Computed values

With DFT-r2SCAN, we obtain for Zr6P2S (C2/m) a L* of 76, an a* value of 1, a CIELAB b* of 2 and a C*ab of 2.
Calculations on NaTlS3 (Cmc2_1, #36) with the Wannier-Mott model (on r2SCAN's masses and permittivity) (remark: by the Wannier-Mott model) yield a binding energy of the lowest-lying singlet exciton with one-shot GW energies of 0.046 eV.
Calculations on a random alloy of HfxZr1−xS3 (x = 0.5) (P2_1/m, #11) with DFT-HSE06 yield a theoretical Eg (with SOC) of 1.96 eV, a theoretical Eg^dir of 2.03 eV and a theoretical band gap bowing parameter of 0.05 eV.
With DFT-HSE06, we obtain for the H–Ge complex (H_i–Ge_Si) in beta-trisilicon tetranitride a pair binding energy (positive if bound) for p-type limit, EF = Ev of 0.06 eV, a pair binding energy (positive if bound) for EF = Ev + Eg/2 of 0.06 eV and a pair binding energy (positive if bound) for neutral defects of 0.33 eV.
Calculations on ordered RbIn0.5Ga0.5H2 (Amm2, #38) (at the lattice parameters of K2InGaH4) with DFT-r2SCAN yield a lowest optical-branch frequency at the BZ center (negative for an imaginary mode) of 73.24 cm-1.
With DFT-HSE06, we obtain for a neutral S vacancy in Pb2STe (P-1) (32-atom cell) a theoretical widest band gap in the vicinity of the Fermi level of 0.617 eV and a theoretical ε(lowest unoccupied) − ε(highest occupied) of 0.522 eV.
With r2SCAN with HSE06 band edges, we obtain for antisite N on the B sublattice in w-boron nitride (P6_3mc, #186) (growth conditions giving the lowest defect formation energy) a formation energy at the VBM for charge state +2 of 5.01 eV, a formation energy at the VBM for charge state +1 of 6.33 eV, a formation energy at the VBM for charge state 0 of 9.08 eV, a formation energy at the VBM for charge state -1 of 13.61 eV and a formation energy at the VBM for charge state -2 of 18.71 eV.
With r2SCAN with HSE06 band edges, we obtain for Si replacing Al in chalcopyrite copper aluminum sulfide a number of unpaired spins in charge state +1 of 0.00, a number of unpaired spins in charge state 0 of 1 and a number of unpaired spins in charge state -1 of 0.00.
Calculations on Ge on Zn's site in stannite Cu2ZnGeS4 (I-42m) with r2SCAN with HSE06 band edges (remark: further charges may be stable) yield a zero-phonon energy for electron capture at a centre of charge +1 of 1.02 eV, a Franck-Condon shift dFC for capture of an electron by a center of charge +1 of 0.28 eV, a mean phonon energy ħω for electron capture at q = +1 of 34 meV, a lower bound to the Huang-Rhys S factor for electron capture at a centre in charge state +1 of 8.2, a classical activation energy for non-radiative electron capture by a centre of charge +1 of 0.49 eV and a luminescence peak if a centre of charge +1 captures an electron radiatively of 0.74 eV.
Calculations on S substituting for Cl in K4H3Cl (Cmmm) (1 in 8) with r2SCAN+rVV10 yield a total spin magnetic moment of the cell of 1 μB and a largest on-site spin moment of 0.715 μB.
Calculations on CaYbBr4 (C2/m, #12) with r2SCAN+rVV10 yield an effective mass of electrons in the layer plane of 0.58 m_e, a DOS effective mass md* of the conduction band of 2.0 m_e, a conduction band effective density of states Nc at 300 K of 7.1e+19 cm⁻³, an energy offset of the second conduction band from the first of 0.06 eV, an in-plane hole effective mass of 42 m_e and a m*_DOS,h of 39 m_e.
Calculations on the YPt2In(10-12) surface (P6_3/mmc, #194) (top layer Pt, then YPt) with DFT-r2SCAN yield a change in distance of the outermost Pt atoms from the slab midplane on relaxation of -0.36 angstrom.
Calculations on Y3NiAl3 (C2/m, #12) with DFT-r2SCAN yield a mean Y Bader volume of 18.1 Å³, a mean Ni Bader volume of 26.7 Å³ and a mean Al Bader volume of 24.9 Å³.
Calculations on a-Si–Y–O–N (31.7 at.% Si, 10 at.% Y, 18.1 at.% O and 40.2 at.% N) with DFT-r2SCAN (remark: a learned potential made the glass) yield a static dielectric constant of 10.675.
Calculations on BaZnTe2O7 (Ama2, #40) (ε_biax = -3% in the (001) plane) with MACE-MPA-0 (machine-learned potential) yield a lowest optical-branch frequency at the BZ center (negative for an imaginary mode) of 22.91 cm-1.
With HSE12s, we obtain for Li2MgGa (Fm-3m, #225) a lowest optical-branch frequency at the BZ center (negative for an imaginary mode) of 150.2 cm-1.
As measured, unstrained Mg2GeO4 (Fd-3m) has a volume of 10.01 Å³/atom (diffraction). Calculations on spinel magnesium orthogermanate (+1.5% [001] uniaxial strain) with HISS yield a volume per atom of 9.9 Å3/atom.
With DFT-PBEsol, we obtain for ordered Hf0.5Zr0.5As0.5P0.5 (P6_3mc, #186) an electronic DOS in a window of about ±0.2 eV centered on the Fermi energy of 0.237 states/eV per atom, a polycrystalline shear modulus in the Voigt-Reuss-Hill approximation of 83.64 GPa, an E_VRH of 209.9 GPa, an elastic modulus C11 of 213.6 GPa, an elastic modulus C12 of 95.96 GPa and an elastic modulus C13 of 106.1 GPa.
Calculations on interstitial H in Hg2PBrCl (C2/m) (in the growth that favours it most) with r2SCAN+rVV10 with HSE06 band edges yield a defect formation enthalpy with the Fermi energy at midgap of 1.07 eV.
With r2SCAN+rVV10, we obtain for C15H14N2O5W (P2_1, #4) an E_hull of 296 meV atom⁻¹, a cohesive energy of 5.14 eV per atom, a theoretical density of 2.06 g/cm³ and a formation energy with SOC of -0.260 eV per atom.
Calculations on ordered K0.5Na1.5Ga2Te3 (C2/m, #12) with r2SCAN+rVV10 yield a theoretical density of 4.47 g/cm³, a decomposition energy (negative if stable) of -2 meV atom⁻¹ and a cohesive energy of 3.02 eV per atom.
With PBE0, we obtain for B5P3AsSb (R3m, #160) a theoretical E_gap of 1.48 eV.
Calculations on AlB2-type ZrB2 (P6/mmm) (+3% shear strain between [0001] and [1-100]) with DFT-r2SCAN yield a theoretical E_gap of 0.00 eV.
Calculations on Cu2GaBSe4 (I-4, #82) with r2SCAN+rVV10 yield a magnetization M of 0.00 μB/atom.